{"formula": "Sc2NiP", "sg": "Amm2", "xc": "r²SCAN", "G-modulus [GPa]": 71.5, "tensile modulus [GPa]": 178, "Poisson's ratio (μ)": 0.25, "mass per unit volume [g cm⁻³]": 4.47, "bulk modulus [GPa]": 117, "universal anisotropy": 0.18}
{"formula": "LaRu2(110) [Fd-3m]/BaNb2O6(010) [C222_1] stack", "xc": "r2SCAN+rVV10", "remark": "this method failed a lab check: work of separation", "separation work [J/m^2]": 1.58}
{"formula": "BaF2(110) [Fm-3m]/TlBiS2(10-14) [R-3m] stack", "xc": "r2SCAN+rVV10", "separation work [J/m^2]": 0.509, "shortest interfacial contact distance [Å]": 2.77, "potential step due to the interface dipole [eV]": -1.10}
{"formula": "monoclinic Mn3Ni2O8", "sg": "C2/m, #12", "xc": "r2SCAN+U", "one-dimensional r.m.s. amplitude of vibration of nickel atoms at 298 K [Å]": 0.066, "one-dimensional r.m.s. amplitude of vibration of manganese atoms at 298 K [Å]": 0.056, "one-dimensional r.m.s. amplitude of vibration of oxygen atoms at 298 K [Å]": 0.068}
{"formula": "triclinic C32H28N10O4S2", "sg": "P-1, #2", "xc": "r2SCAN+rVV10", "main component V_zz of the EFG tensor at S [×10²¹ V/m²]": 6.08, "EFG asymmetry parameter η at the S site": 0.26, "absolute value of eQV_zz/h at the sulfur nucleus [MHz]": 10.2, "S NQR frequency ν_NQR (highest line) [MHz]": 5.16}
{"formula": "orthorhombic Ni7Ca2P4", "sg": "Pmn2_1, #31", "xc": "r2SCAN+rVV10", "volume per atom [A^3/atom]": 13, "lab value": "volume 13.61 Å³/atom (diffraction)"}
{"formula": "rhombohedral CrCsTe2", "sg": "R3m, #160", "case": "+1% biaxial strain in (0001), no Poisson relaxation", "xc": "GGA-PBEsol", "nearest-neighbor distance averaged over all atoms [Å]": 3.002, "smallest first-neighbour distance of tellurium [Å]": 2.765, "maximum distance from Te to its first-shell neighbors [Å]": 2.772}
{"formula": "monoclinic AlIr2Y2", "sg": "C2/c, #15", "xc": "r²SCAN", "optical dielectric constant (real part, 633 nm)": -0.42, "imaginary permittivity ε″ at 633 nm": 16}
{"formula": "monoclinic NbCrSe5", "sg": "P2_1/m, #11", "xc": "r2SCAN+rVV10", "ΔH_f [eV atom⁻¹]": -0.8}
{"formula": "tetragonal Ga4Au8La", "sg": "I4/mmm, #139", "xc": "r²SCAN", "bare plasma frequency ω_pl [eV]": 5.29, "Fermi-surface rms average of v_F [×10⁵ m/s]": 7.76, "product of resistivity and mean free path [×10⁻¹⁶ Ω m²]": 14.6, "plasma frequency along the direction where it is lowest [eV]": 4.87, "largest principal value of ω_p [eV]": 6.04, "ρλ product along the best axis [×10⁻¹⁶ Ω m²]": 11.3}
{"formula": "Ta3Pt/SiO2 interface", "xc": "r2SCAN with HSE06 band edges", "remark": "a learned potential made the glass; doubtful", "p-type SBH [eV]": 4.94}
{"formula": "monoclinic Cs3SrAs2O8", "sg": "C2/m, #12", "xc": "r²SCAN", "computed E_gap [eV]": 1.2}